First-principles data

## hexagonal yttrium gold aluminum germanide Y₃AuAl₃Ge₂ (space group P-62m, hexagonal)
DFT-r2SCAN results
Im ε_inter at ħω = 0.5 eV: 42
Im ε_inter at ħω = 0.75 eV: 22
Im ε_inter at ħω = 1 eV: 27
Im ε_inter at ħω = 1.25 eV: 35
Im ε_inter at ħω = 1.5 eV: 25
Im ε_inter at ħω = 2 eV: 20

## hexagonal RbCoCl₃ (rubidium cobalt trichloride) (space group P6₃/mmc, hexagonal)
r2SCAN+U+rVV10 shifted to the HSE06 gap results
long-wavelength refractive index: 1.74
optical permittivity ε_opt: 3.02
n at 589 nm: 1.76
Δn(λ → ∞): 0.025
birefringence at 589 nm: 0.026
Abbe number: 41
lab value: refractive index = 1.668 (at 589 nm, in the basal plane, grain immersion in white light)

## orthorhombic strontium magnesium cobalt oxide SrMg₁₄CoO₁₆ (space group Pmmm, orthorhombic)
r2SCAN+U shifted to the HSE06 gap results
long-wavelength refractive index: 1.73
optical permittivity ε_opt: 3.00
n at 589 nm: 1.75
Δn(λ → ∞): 0.021
birefringence at 589 nm: 0.023
Abbe number: 57

## cubic magnesium rhodium arsenide Mg₄Rh₇As₆ (space group Im-3m, cubic)
DFT-r2SCAN results
ħω_p: 2.5 eV
rms Fermi velocity: 0.34 ×10⁶ m/s
Allen–Dynes logarithmically averaged phonon energy: 18 meV
ħω̄_2: 20 meV
Eliashberg function moment 2∫ω α²F(ω) dω: 130 meV²
phonon energy at which the cumulative electron-phonon coupling λ(ω) reaches half its total: 18 meV

## cubic intermetallic MgTaRhIr (space group F-43m, cubic), Mössbauer hyperfine parameters of 193Ir
DFT-r2SCAN results
δ(Ir) relative to metallic Ir: 1.23 mm/s
nuclear quadrupole splitting of Ir: 0.00 mm/s

## orthorhombic intermetallic HfNbGa₂ (space group Amm2, orthorhombic)
DFT-r2SCAN results
electronic density of states at the Fermi level N(E_F): 0.49 per eV per atom

## YPd2Ge (space group Pnma), (111) surface
DFT-r2SCAN results
WF: 3.84 eV

## BaLa4Ag5 (space group P4/mmm)
DFT-r2SCAN results
shear modulus μ: 16.8 GPa
Young's modulus of elasticity: 45.0 GPa
Poisson's coefficient ν: 0.34
calculated density: 7.09 g/cm^3
bulk modulus: 47.4 GPa
universal anisotropy index A^U: 0.21

## tetragonal intermetallic SrMgCd₅ (space group I-4m2, tetragonal)
DFT-PBEsol results
formation energy from the elements: -0.24 eV per atom

## monoclinic barium platinum phosphide BaPt₂P₃ (space group P2₁/c, monoclinic)
HSE06 with spin–orbit coupling results
undoped Seebeck coefficient at 300 K in the density-of-states scattering model: 641 uV/K
undoped Seebeck coefficient at 600 K in the density-of-states scattering model: 293 uV/K
undoped Seebeck coefficient at 900 K in the density-of-states scattering model: 137 uV/K

## Ag2MgGeTe4 (space group I-4), temperature: 900, bands: hse06, carriers: holes, doping: 19
strained cells' stresses (r2SCAN) results
longitudinal modulus M passed to AMSET: 60 GPa

## trigonal cesium potassium lithium telluride CsKLi₂Te₂ (space group P-3m1, trigonal)
DFT-PBEsol results
frequency of the lowest Γ-point optical mode (negative values denote imaginary frequencies): 46.74 cm^-1
average high-frequency dielectric constant: 4.633
n_avg (long-wavelength limit, mean over directions): 2.152
n_e − n_o: -0.017

## triclinic C₁₀H₆Br₂N₂O₄ (space group P-1, triclinic)
r2SCAN+D3(BJ) results
volume: 12.1 Å³ per atom

## tetragonal Tl₂CdGeTe₄ (space group I-42m, tetragonal), p-type carriers
r2SCAN with spin–orbit coupling results
remark: The undoped crystal's own electrons and holes change the coefficient by 10 μV/K or more up to 10¹⁹ per cm³ at 600 K and up to 10¹⁹ at 900 K, and the second set's often at heavier doping and lower temperature too. Those values, of which some even have their sign reversed, hang on the gap, and on giving electrons and holes the same relaxation time. r2SCAN usually makes a gap too narrow. HSE06 gives these bands a gap of 0.59 eV
peak thermoelectric power factor per relaxation time at 300 K for a thermopower magnitude of 100 μV/K or more: 3.8 ×10¹⁰ W/(m K² s)
peak thermoelectric power factor per relaxation time at 600 K for a thermopower magnitude of 100 μV/K or more: 9.0 ×10¹⁰ W/(m K² s)
peak thermoelectric power factor per relaxation time at 900 K for a thermopower magnitude of 100 μV/K or more: 18 ×10¹⁰ W/(m K² s)

## monoclinic yttrium iridium germanide Y₂Ir₂Ge (space group C2/c, monoclinic)
DFT-r2SCAN results
volume: 20.1 Å³ per atom

## cubic KSiTe(100) slab (space group Fm-3, cubic)
r2SCAN+rVV10 results
specific surface energy: 0.30 J/m^2

## MgCN2 (space group R-3m), V on Mg's site, in the growth that favours it most
r2SCAN with HSE06 band edges results
formation energy at the VBM for charge state -3: 15.73 eV

## monoclinic Ti₈C₄N₃ (space group C2/m, monoclinic)
G₀W₀@r2SCAN results
G0W0 electron lifetime at 2 eV: 6.4 fs
λ_IMFP of electrons at an energy of 2 eV (G0W0): 1.6 nm
λ_IMFP of electrons at an energy of 5 eV (G0W0): 0.4 nm
G0W0 hole lifetime at 2 eV: 10.3 fs
inelastic mean free path (IMFP) of 2 eV holes from G₀W₀: 4.4 nm

## Mo₈P₅/SiGe(001)
r2SCAN with HSE06 band edges results
remark: this method failed its lab check
electron barrier height: 0.84 eV
hole barrier height: 0.20 eV

## monoclinic Sb₃S₄Cl(10-1) slab (space group Cc, monoclinic)
DFT-r2SCAN results
specific surface energy: 0.06 J/m^2

## Ta2IrGa3 (space group P63/mmc), neutral Ga vacancy, 36-atom cell
DFT-r2SCAN results
remark: doubtful: the average over energy may be far from the value at the Fermi level itself, and can even change the other way
average DOS within approximately ±0.4 eV of the Fermi level: 0.497 states/eV per atom

## C7H5Br2NO2 (space group P-1), -1% uniaxial strain along [001]
r2SCAN+rVV10 results
theoretical min. direct gap: 2.942 eV

## tetragonal Sr₆SnSiO₂ (space group P4/mmm, tetragonal), on the lattice of Ca6SnSiO2
DFT-PBEsol results
c33: 220.3 GPa
c44: 52.37 GPa
Poisson's ratio (Hill): 0.266
polycrystalline longitudinal sound velocity: 5.938 km s⁻¹
polycrystalline transverse sound velocity: 3.355 km s⁻¹
Debye temperature from elastic constants: 402.3 K

## Ca6CrN5 (space group P63/mcm)
DFT-r2SCAN results
B/G: 2.49
compressional wave velocity: 6.57 km s⁻¹
shear wave velocity: 3.36 km s⁻¹
mean acoustic wave velocity: 3.76 km s⁻¹
Debye temperature θ_D: 435 K
minimum phonon thermal conductivity: 1.1 W m⁻¹ K⁻¹